La2Co2Al (Cmmm) by DFT (r2SCAN) → E_above_hull 119 meV atom⁻¹, cohesive energy of the solid 4.31 eV/atom, DOS at the Fermi level 0.51 per eV per atom, bare electronic specific heat coefficient γ 6.00 mJ/(mol K²), mass density 6.24 g/cm3
trigonal N4Nb2TiV (P3m1) by PBEsol+DMFT → electronic heat capacity coefficient 12.328 mJ/(mol K²)
B19 TiAu (Pmma), (100) surface, 4.6 Å film by PBEsol+DMFT → electronic heat capacity coefficient 19.410 mJ/(mol K²)
orthorhombic CoHoSi2 (Cmcm) by DFT (r2SCAN) → lattice vibrational entropy at 50 K 9.6 J/(mol K), lattice vibrational entropy at 100 K 33.2 J/(mol K), lattice vibrational entropy at 200 K 78.0 J/(mol K), lattice vibrational entropy at 298 K 111.6 J/(mol K), lattice vibrational entropy at 600 K 176.8 J/(mol K), lattice vibrational entropy at 1000 K 226.8 J/(mol K)
rhombohedral Co3CuMo3 (R3m) by PBEsol+DMFT → electronic heat capacity coefficient 28.175 mJ/(mol K²)
CoV (Pm-3m), +0.5% uniaxial strain along [110] by PBEsol+DMFT → electronic heat capacity coefficient 25.28 mJ/(mol K²)
Y2Pt2In (Cmmm) by DFT (r2SCAN) → E_above_hull 62 meV atom⁻¹, cohesive energy of the solid 5.55 eV/atom, DOS at the Fermi level 0.47 per eV per atom, bare electronic specific heat coefficient γ 5.55 mJ/(mol K²), mass density 9.96 g/cm3, formation energy E_f calculated with spin–orbit coupling (SOC) -1.130 eV/atom
orthorhombic In5Mg6 (Cmmm) by DFT (r2SCAN) → E_above_hull 54 meV atom⁻¹, cohesive energy of the solid 2.10 eV/atom, DOS at the Fermi level 0.39 per eV per atom, bare electronic specific heat coefficient γ 10.2 mJ/(mol K²), mass density 4.55 g/cm3
rhombohedral Co4Mn3Pt (R3m) by PBEsol+DMFT → electronic heat capacity coefficient 84.96 mJ/(mol K²)
tetragonal AuGa7La2 (P-4m2) by DFT (r2SCAN) → E_above_hull 17 meV atom⁻¹, cohesive energy of the solid 3.75 eV/atom, DOS at the Fermi level 0.17 per eV per atom, bare electronic specific heat coefficient γ 4.0 mJ/(mol K²), mass density 7.86 g/cm3, formation energy E_f calculated with spin–orbit coupling (SOC) -0.643 eV/atom
hexagonal CoGeRe (P63/mmc) by PBEsol+DMFT → electronic heat capacity coefficient 12.357 mJ/(mol K²)
tetragonal CaFe2P2 (I4/mmm) by DFT (r2SCAN) → lattice vibrational entropy at 50 K 8.0 J/(mol K), lattice vibrational entropy at 100 K 35.0 J/(mol K), lattice vibrational entropy at 200 K 90.0 J/(mol K), lattice vibrational entropy at 298 K 132.0 J/(mol K), lattice vibrational entropy at 600 K 213.5 J/(mol K), lattice vibrational entropy at 1000 K 276.0 J/(mol K)
rhombohedral Fe2Ir2SiTi2Zn (R-3m), element: Zn by r²SCAN, harmonic, at constant volume → r²SCAN-calculated harmonic lattice heat capacity Cv at 298 K 178.4 J/(mol K)
MnP-type nickel monosilicide (NiSi) (Pnma), (100) in-plane biaxial strain of +1% by PBEsol+DMFT → electronic heat capacity coefficient 1.232 mJ/(mol K²) [observed: unstrained NiSi (Pnma): Sommerfeld coefficient = 1.73 mJ/(mol K²)]
monoclinic B2CRe2Sc2 (C2/m) by PBEsol+DMFT at 600 K with a fixed double counting → relative DMFT spectral weight of the magnetic ions at the poorer gap edge (taken as 0 for no gap or a gap set by a wide band) 0.00 %, electronic heat capacity coefficient by DMFT 4.06 mJ/(mol K²)
monoclinic Mo2V2W3 (C2/m) by DFT (r2SCAN) → E_above_hull 15 meV atom⁻¹, cohesive energy of the solid 6.45 eV/atom, DOS at the Fermi level 0.46 per eV per atom, bare electronic specific heat coefficient γ 7.63 mJ/(mol K²), mass density 13.33 g/cm3, formation energy E_f calculated with spin–orbit coupling (SOC) -0.083 eV/atom